First-principles data

Formula; Symmetry; System; Functional; Calculated VBM–CBM gap [eV]; experimental value
WSb₂O₆; Fmm2; -; DFT-HSE06; 3.34; WSb2O6 (P-1): band gap = 2.38 eV (nanostructure, UV-vis absorption edge of a suspension)
MgHfNi₂; P4/mmm; -; DFT-r2SCAN; 0.00; -
Ba₂MgS₂Br₂; I4/mmm; +2% biaxial strain in the (100) plane, other dimensions held; r2SCANh; 3.49; -
SO2F2; P41212; -; r2SCAN+rVV10; 6.96; -
AgZn₂F₅; Cmcm; -; DFT-HSE06; 3.42; -
sodium trisilicate (Na₂Si₃O₇); P2₁/c; -; DFT-HSE06; 6.14; -
NaPa₂Cl₁₁; Ibam; -; r2SCAN+rVV10; 2.69; -
ScHfGa₄; F4̄3m; on the lattice of ScHfAl4; DFT-HSE06; 0.00; -